DFT results

According to r2SCAN+rVV10, amorphous HfO2-ZrO2-La2O3 (40.8 mol% ZrO2 and 4.7 mol% La2O3, balance HfO2) (remark: a learned potential made the glass) has a harmonic lattice specific heat CV at 100 K of 0.135 J/(g K), a harmonic lattice specific heat CV at 150 K of 0.205 J/(g K), a harmonic lattice specific heat CV at 200 K of 0.259 J/(g K), a harmonic lattice specific heat CV at 250 K of 0.299 J/(g K), a harmonic lattice specific heat CV at 300 K of 0.328 J/(g K) and a harmonic lattice specific heat CV at 400 K of 0.364 J/(g K).
At the MACE-MPA-0 (machine-learned potential) level, LuAuSi (space group P63mc) (remark: without LO-TO splitting) shows a maximum zone-center phonon frequency (no LO-TO splitting) of 272 1/cm.
According to r²SCAN, Ce2O(PO4)2 (space group Cmce) has a 5d orbital population per Ce atom (occupied states) of 1.3, a band center ε_5d − E_VBM of occupied Ce states of -2.99 eV, a 4f orbital population per Ce atom (occupied states) of 0.9, a band center ε_4f − E_VBM of occupied Ce states of -1.28 eV, a 3p orbital population per P atom (occupied states) of 1.0 and a band center ε_3p − E_VBM of occupied P states of -4.68 eV.
At the r2SCAN+rVV10 level, KCd5Cl11 (space group C2/m) shows a Vzz(K) of 1.72 ×10²¹ V/m², a K quadrupolar asymmetry parameter ηQ of 0.81, a magnitude of the K quadrupole coupling constant of 2.50 MHz and a highest-frequency K NQR line of 1.38 MHz.
According to r²SCAN, the (111) surface of BaBi2O6 (space group Fddd) (ending in O over O, Ba and O) has a surface energy γ of 0.91 J/m2.
At the r²SCAN level, SrPb3 (space group Pm-3m) shows a mean Bader charge on strontium atoms of 1.31 e and a mean Bader charge on lead atoms of -0.44 e.
According to LDA, MoBr6 (space group R-3) (pressurized to 8 GPa) has a lowest optical phonon frequency at Γ (imaginary shown as negative) of 79.47 1/cm.
At the r2SCAN+rVV10 shifted to the HSE06 gap level, CH4LaNaO7P2 (space group P21/c) shows a 589 nm refractive index along an indicatrix axis inclined at 39° to a of 1.66, an index of refraction at 589 nm for light polarized 39° from the c-axis of 1.68 and a refractive index along the b axis at 589 nm of 1.70.
According to r2SCAN+rVV10, the NiAl(110)/FeB-type TiB(210) interface has a work of separation (WoS) of 3.96 J/m2, a metal–substrate work of adhesion Wa (not exceeding 2σ_metal) of 3.96 J/m2, a Young contact angle θY of 11 deg and an interlayer distance at the interface of 1.61 Å.
At the BEEF-vdW level, spinel-type potassium tetracyanomercurate shows a C33 of 20.6 GPa, a C44 of 2.0 GPa and a C66 of 2.0 GPa.
According to r²SCAN, Ba incorporated on the Zr sublattice (BaZr) in monoclinic zirconia (space group P21/c) has a metastable transition level ε(-1/-2) measured from the VBM of 0.82 eV.
At the r2SCAN with HSE06 band edges level, interstitial H in Ge3N4 (space group P31c) (in the growth that favours it most) shows a defect formation energy at mid-gap of 0.71 eV.
At the r²SCAN level, ZrTa2C2 (space group C2/c) shows a shear modulus G of 120 GPa and an elastic modulus of 306 GPa.
According to r2SCAN+rVV10 shifted to the HSE06 gap, C12H11FeNO5S (space group P-1) has a direct absorption onset at α = 1 μm⁻¹ of 3.93 eV, a calculated onset–gap separation (E_onset − E_gap) of 0.02 eV, a direct absorption onset at α = 10 μm⁻¹ of 4.07 eV, an α at 589 nm (direct transitions only) of 0.00 per μm and an ideal solar cell efficiency for a 0.5 μm thick absorber with direct absorption only of 0.1 %.
At the r2SCAN+D4 level, ZnCd2Se3 (space group Cc) shows a calculated energy band gap of 1.23 eV. Experiment gives ZnCd2Se3 (alloy, P63mc) a band gap of 1.99 eV (295 K, photoluminescence).
According to r²SCAN, ordered ZnSe0.2S0.8 (space group P3m1) has an electron Fröhlich parameter αe of 0.510, a binding energy of the electron polaron of 20 meV and an effective mass of the electron polaron of 0.20 mₑ.